| formula | symmetry | system | theory | remark | result | observed |
|---|---|---|---|---|---|---|
| rhombohedral InSb3Te6 | R3m, no. 160 | - | HSE06+D3 | - | volume 30 Å³ per atom | - |
| rhombohedral BaAg6F12 | R-3m, no. 166 | - | r²SCAN | - | bulk modulus 66 GPa | - |
| hexagonal Hf6NbSn2 | P-62m, no. 189 | - | r²SCAN | - | interband ε2 (0.5 eV) 76; interband ε2 (0.75 eV) 49; interband ε2 (1 eV) 43; interband ε2 (1.25 eV) 35; interband ε2 (1.5 eV) 28; interband ε2 (2 eV) 23 | - |
| V3W3Si2 | R32 | - | r²SCAN | - | elastic constant (C11) 454 GPa; elastic constant (C12) 151 GPa; elastic constant (C13) 163 GPa; elastic constant (C33) 443 GPa; elastic constant (C44) 166 GPa; elastic constant (C14) 22.4 GPa | - |
| monoclinic CoSn2I6 | C2/m, no. 12 | - | PBEsol+DMFT | - | largest lasting moment of a d shell in the paramagnet 1.918 μB; largest instantaneous moment of a d shell 1.962 μB | - |
| orthorhombic Na2AuSb | Cmcm, no. 63 | Na_{Au}, in the growth environment that most promotes this defect | r²SCAN+rVV10 with HSE06 band edges | - | formation energy with Fermi level in mid gap 0.64 eV | - |
| monoclinic NbVO4 | C2/m, no. 12 | (001) surface, outermost layer 2 O, subsurface V | r²SCAN+U | - | tensile surface stress averaged over directions 3.6 N/m | - |
| rhombohedral Rb3K3NiBr8 | R-3m, no. 166 | - | r²SCAN+U+rVV10 | - | energy above hull 52 meV/atom; density 3.15 g/cm³ | - |
| triclinic MnP2O7 | P-1, no. 2 | - | r²SCAN+U | - | electrons per atom (filled shells, Mn 3d) 4.7; band centre from the valence band top (filled shells, Mn 3d) -4.14 eV; electrons per atom (filled shells, P 3p) 1.1; band centre from the valence band top (filled shells, P 3p) -5.39 eV; electrons per atom (filled shells, O 2p) 5.0; band centre from the valence band top (filled shells, O 2p) -2.96 eV | - |
| tetragonal Mg5NiAg4 | P4/mmm, no. 123 | - | r²SCAN | - | absorption of a small sphere in water (400 to 700 nm) 14 μm²/μm³; absorption of a small sphere in water (700 to 1350 nm) 3.4 μm²/μm³ | - |
| trigonal MnRhTiO6 | P-31c, no. 163 | - | r²SCAN+U | - | field gradient Vzz (Mn) -0.09 ×10²¹ V/m²; field gradient's asymmetry (Mn) 0.00; quadrupole coupling size (Mn) 0.685 MHz; highest NQR line (Mn) 0.206 MHz; field gradient Vzz (Rh) 7.23 ×10²¹ V/m²; field gradient's asymmetry (Rh) 0.00 | - |
| hexagonal BaLa3As3S | P6_3/mmc, no. 194 | - | r²SCAN | - | density 5.57 g/cm³; energy above competing phases 286 meV/atom; cohesive energy 4.87 eV/atom; states at Fermi level 0.25 per eV per atom | - |
| trigonal LiZrSe2 | P-3m1, no. 164 | - | r²SCAN | - | nearest neighbours (Li–Se) 2.73 Å; nearest neighbours (Zr–Se) 2.73 Å | - |
| Ti2Pt9Sn | P4/mmm | - | r²SCAN | - | states at the Fermi level 0.27 per eV per atom | - |
| monoclinic Li3LaGa2 | C2/m, no. 12 | - | r²SCAN | - | calculated band gap 0.0 eV | - |
| W in place of Ti at the interface of TiSi(001) on Si(111) | - | 1.95×10¹⁴ per cm² | r²SCAN | the contact is strongly strained; an idealized interface; this method failed its lab check | energy relative to the main interface site (as an interstitial, in the interior of Si) 3.52 eV; energy relative to the main interface site (in place of Ti, in the first atomic layer of TiSi) 0.76 eV; energy relative to the main interface site (in place of Ti, in the second atomic layer of TiSi) 0.00 eV; energy relative to the main interface site (in place of Ti, in the third atomic layer of TiSi) 0.12 eV; energy relative to the main interface site (in place of Ti, in the interior of TiSi) 0.23 eV | - |
| monoclinic BaBiBS4 | C2/m, no. 12 | Sn_{Bi}, in the growth environment that most promotes this defect | r²SCAN with HSE06 band edges | further charges may be stable | formation energy with Fermi level in mid gap 0.14 eV | - |
| C14 Laves phase ScRe2 | - | - | r²SCAN | - | field gradient Vzz (Sc) 0.13 ×10²¹ V/m²; field gradient's asymmetry (Sc) 0.00; quadrupole coupling size (Sc) 0.689 MHz; highest NQR line (Sc) 0.148 MHz | - |
| PS2 | P-3m1 | - | LDA | - | density of states within about 0.2 eV of the Fermi level 0.330 states/eV per atom; mean Fermi velocity 6.462 10⁵ m/s; shear modulus (Hill average) 29.70 GPa; Young's modulus (Hill average) 75.55 GPa; elastic constant C11 178.6 GPa; elastic constant C12 71.82 GPa | - |
| zinc(0001) in contact with lanthanum aluminate (10−14) | - | - | r²SCAN+rVV10 | - | spacing 2.35 Å | - |
| monoclinic RuGe2 | C2/m, no. 12 | - | r²SCAN+DMFT at 600 K with a fixed double counting, paramagnetic | - | paramagnet's gap by DMFT 0.0 eV; mass enhancement by DMFT 1.10; electronic heat capacity coefficient γ by DMFT, per formula unit 1.4 mJ/(mol K²); largest instantaneous local moment along one axis by DMFT 1.47 μB; paramagnet's largest lasting local moment along one axis by DMFT 0.00 μB | - |
| orthorhombic SnO(SeO3) | Ima2, no. 46 | T = 300 K | r²SCAN | - | median speed (heat carriers along the worst direction) 1.6 km/s | - |
| monoclinic Hf3Zr2S4Se6 | Cm, no. 8 | - | r²SCAN+D3(BJ) | - | energy of formation -1.7 eV per atom | - |
| rhombohedral Be3CdZn3Se7 | R3m, no. 160 | - | PBEsol | - | lowest optical phonon at the zone centre (negative if imaginary) 27.74 cm⁻¹ | - |
| monoclinic La2Ti2O7 | C2/m, no. 12 | - | MACE-MPA-0+D3(BJ) (machine-learned potential) | - | volume 17 Å³ per atom | La2Ti2O7 (P21): volume = 12.65 Å³/atom (diffraction) |
| HfSiS | P4/nmm | - | rVV10 | - | volume 17 Å³ per atom | volume = 16.52 Å³/atom (diffraction) |
| TbYAg2Se4 | Cmm2 | - | r²SCAN | - | hole mass (along c) 0.58 m_e; hole mass (along a) 0.60 m_e; hole mass (along b) 0.61 m_e | - |
| trigonal CuPd2Te6 | P-31m, no. 162 | - | r²SCAN+rVV10 | - | nearest neighbours (Cu–Te) 2.70 Å; nearest neighbours (Pd–Te) 2.71 Å | - |
| tetragonal Ti3Pt4Bi2Sb2 | I-42m, no. 121 | - | r²SCAN | - | electrons per atom (filled shells, Bi 6p) 3.6; band centre from the valence band top (filled shells, Bi 6p) -3.04 eV; electrons per atom (filled shells, Sb 5s) 1.6; band centre from the valence band top (filled shells, Sb 5s) -10.02 eV; electrons per atom (filled shells, Sb 5p) 3.6; band centre from the valence band top (filled shells, Sb 5p) -3.70 eV | - |
| SrSn0.75Zr0.25O3/lanthanum scandate interface on a (001) SrSn0.75Zr0.25O3 substrate | - | - | a dielectric-dependent hybrid with spin–orbit coupling | this method failed a lab check: barrier for electrons | electron barrier from the first layer into the second 1.406 eV | - |
| tetragonal Nb2WFe5B2 | P4/mbm, no. 127 | - | r²SCAN | - | states at the Fermi level 0.49 per eV per atom | - |
| C2H3N5O2 | P212121 | - | r²SCAN+rVV10 | - | energy above hull 576 meV/atom; cohesive energy 4.30 eV/atom; density 1.94 g/cm³ | - |